| crystal | space group | measured | method | result |
|---|---|---|---|---|
| C16H17ClN4OS | P-1 | - | r²SCAN+rVV10 | E_hull 212 meV per atom; E_coh 4.85 eV atom⁻¹; density 1.46 g/cm³ |
| aluminum oxychloride (AlOCl) | Pca2_1 | AlOCl (Pmmn): density 2.6 g/cm³ (powder, X-ray density, X-ray diffraction) | r²SCAN+rVV10 | E_hull 40 meV per atom; E_coh 5.29 eV atom⁻¹; density 2.37 g/cm³ |
| Cs3Pb2CdCl9 | P-3m1 | - | r²SCAN+rVV10 | E_hull 17 meV per atom; E_coh 3.28 eV atom⁻¹; density 4.18 g/cm³; DFT+SOC formation energy -1.790 eV atom⁻¹ |
| Rb2Ca2AsP | P4mm | - | r²SCAN+rVV10 | E_hull 1 meV per atom; E_coh 3.12 eV atom⁻¹; density 2.96 g/cm³ |
| Si2As2O7 | P-1 | - | r²SCAN+rVV10 | E_hull 56 meV per atom; E_coh 5.45 eV atom⁻¹; density 3.36 g/cm³ |
| Tl2GeF7 | P1 | - | r²SCAN | E_hull 44 meV per atom; E_coh 3.77 eV atom⁻¹; density 5.88 g/cm³; DFT+SOC formation energy -2.309 eV atom⁻¹ |
| TaF5 | Cc | TaF5 (C2/m): density 5.2 g/cm³; TaF5 (monoclinic, C2/m): formation enthalpy -3.289 eV/atom | r²SCAN+rVV10 | E_hull 69 meV per atom; E_coh 5.55 eV atom⁻¹; density 5.81 g/cm³; DFT+SOC formation energy -3.416 eV atom⁻¹ |
| AlNS2Cl4 | Pnma | - | r²SCAN+rVV10 | E_hull 123 meV per atom; E_coh 3.37 eV atom⁻¹; density 2.01 g/cm³ |
| InSb(P2O7)2 | Pna2_1 | - | r²SCAN | E_hull 0.0 meV per atom; E_coh 5.08 eV atom⁻¹; density 3.78 g/cm³; DFT+SOC formation energy -2.162 eV atom⁻¹ |
| K2Ag2CaCl6 | C2/m | - | r²SCAN+rVV10 | E_hull 69 meV per atom; E_coh 3.45 eV atom⁻¹; density 2.98 g/cm³ |
| CsScVI6 | P312 | - | r²SCAN+U+rVV10 | E_hull 65 meV per atom; density 4.05 g/cm³; DFT+SOC formation energy -1.237 eV atom⁻¹ |
| BaPt4P6 | C2/c | - | r²SCAN | E_hull 3 meV per atom; E_coh 5.01 eV atom⁻¹; density 9.39 g/cm³; DFT+SOC formation energy -0.893 eV atom⁻¹ |
| RbPuSn2Br8 | P-1 | - | r²SCAN+U | E_hull 48 meV per atom; density 4.32 g/cm³ |
| zinc oxide (ZnO) | P6_3mc | ZnO (wurtzite, P63mc): cohesive energy 3.76 eV per atom; ZnO (zincite, P63mc): density 5.7 g/cm³ | r²SCAN | E_hull 7 meV per atom; E_coh 3.79 eV atom⁻¹; density 5.73 g/cm³ |
| Sb2Te3 | P-3m1 | Sb2Te3 (R-3m): cohesive energy 2.53 eV per atom (heats of formation), formation enthalpy -59.05 kJ/mol (powder, 298 K, EMF with glycerol electrolyte); Sb2Te3 (rhombohedral, R-3m): density 6.5 g/cm³ | r²SCAN+rVV10 | E_hull 0.0 meV per atom; E_coh 2.75 eV atom⁻¹; density 6.23 g/cm³; DFT+SOC formation energy -0.120 eV atom⁻¹ |
| C3H5KN4O3S | P2_1/c | - | r²SCAN+rVV10 | E_hull 245 meV per atom; E_coh 4.41 eV atom⁻¹; density 1.93 g/cm³ |
| NbSe2ICl | P-1 | - | r²SCAN+rVV10 | E_hull 5 meV per atom; E_coh 3.90 eV atom⁻¹; density 5.13 g/cm³; DFT+SOC formation energy -0.912 eV atom⁻¹ |
| FrBa2Zn2F9 | R3m | - | r²SCAN | E_hull 30 meV per atom; density 6.14 g/cm³; DFT+SOC formation energy -3.312 eV atom⁻¹ |
| K2SnP2 | Ibam | - | r²SCAN+rVV10 | E_hull 37 meV per atom; E_coh 2.96 eV atom⁻¹; density 2.79 g/cm³; DFT+SOC formation energy -0.474 eV atom⁻¹ |
| Tl3Hg2Cl7 | I4/mmm | - | r²SCAN+rVV10 | E_hull 59 meV per atom; E_coh 2.47 eV atom⁻¹; density 5.98 g/cm³; DFT+SOC formation energy -0.943 eV atom⁻¹ |
| K2Tl2HgBr6 | C2/m | - | r²SCAN+rVV10 | E_hull 59 meV per atom; E_coh 2.65 eV atom⁻¹; density 4.99 g/cm³; DFT+SOC formation energy -1.140 eV atom⁻¹ |
| NaBiGeS3 | P21/m | - | r²SCAN+rVV10 | E_hull 82 meV per atom; E_coh 3.45 eV atom⁻¹; density 4.40 g/cm³; DFT+SOC formation energy -0.560 eV atom⁻¹ |
| SrCuV2O7 | Pnma | - | r²SCAN | E_hull 7 meV per atom; E_coh 5.63 eV atom⁻¹; density 4.16 g/cm³ |
| BaZnMnF6 | P312 | - | r²SCAN+U | E_hull 29 meV per atom; density 4.26 g/cm³ |